Computed values

formula  symmetry  system  functional  remark  result  expt.
AcAg$_2$F$_8$Na  #97  -  r²SCAN  -  site-averaged Ag spin moment (incl. induced contributions) 1 Bohr magnetons  -
WMo3Se4S4  P-6m2  -  r²SCAN+rVV10  -  principal EFG component V$_{zz}$ at the W site -15.1 ×10²¹ V/m²; EFG asymmetry parameter η at the W site 0.00  -
a-Hf–Al–O–N (27.4 at.% Hf, 8.2 at.% Al, 59.3 at.% O and 5.2 at.% N)  -  -  r²SCAN+rVV10  a learned potential made the glass  mass density 8.448 g/cm³; elastic modulus 153.124 GPa; avg. CN of cations 5.944; average distance between bonded atoms 2.061 Å; per-atom formation energy -3.438 eV per atom  -
amorphous Hf0.6Ta0.4O2.2 on 4H-SiC  -  -  r²SCAN with hybrid band edges  a learned potential made the glass; this method failed a lab check: barrier for electrons  ΔE$_c$ (Hf$_{0.6}$Ta$_{0.4}$O$_{2.2}$ minus 4H-SiC) 0.605 eV  -
NbAl3CN3  P3m1  -  RPA@PBEsol  doubtful: it includes the strain energy of another functional's geometry  formation enthalpy -0.7 eV per atom  -
potassium hexafluoroarsenate (KAsF$_6$)  #148  -  r²SCAN  -  square root of the c-axis mean-square displacement (MSD) of K at 298 K 0.150 Å; root mean square atomic displacement (K, ⊥ c, 298 K) 0.168 Å; square root of the c-axis mean-square displacement (MSD) of As at 298 K 0.130 Å; root mean square atomic displacement (As, ⊥ c, 298 K) 0.121 Å; square root of the c-axis mean-square displacement (MSD) of F at 298 K 0.179 Å; root mean square atomic displacement (F, ⊥ c, 298 K) 0.162 Å  -
Ba2Bi2Se5  P-3m1  -  r²SCAN shifted to the HSE06 gap with spin–orbit coupling  -  computed onset energy in excess of the band gap E$_g$ 0.04 eV; optical absorption edge at 10 μm⁻¹ (direct transitions only) 1.65 eV; α at 589 nm (direct transitions only) 20 per μm; η$_{max}$ of an ideal 0.5 μm thick solar cell (direct transitions only) 15.0 %  -
BaCaNi$_3$  #156  -  r²SCAN+rVV10  -  imaginary part of the interband dielectric function at 3 eV 7.9; imaginary part of the interband dielectric function at 5 eV 3.3  -
ordered Mg$_{0.5}$Zn$_{0.5}$O  #59  -  optB88-vdW  -  computed bandgap 2.4 eV  Mg0.5Zn0.5O (alloy, P63mc): band gap 4.5 eV (film)
Hf5Cd  P4/mmm  +2% uniaxial strain along [100]  r²SCAN  -  lowest ω$_{opt}$(Γ) (< 0 if imaginary) 55.57 1/cm  -
a-Si$_{21.2}$Zr$_{7.9}$B$_{5.1}$O$_{65.8}$  -  -  r²SCAN+rVV10  a learned potential made the glass  mass density 2.846 g/cm³; elastic modulus 65.223 GPa; avg. CN of cations 4.221; average distance between bonded atoms 1.725 Å; per-atom formation energy -3.037 eV per atom  -
CaS$_6$Sc$_5$  #12  -  r²SCAN  -  CIELAB lightness 78; CIE a* 0.00; colour coordinate b* 73; chroma C* 73  -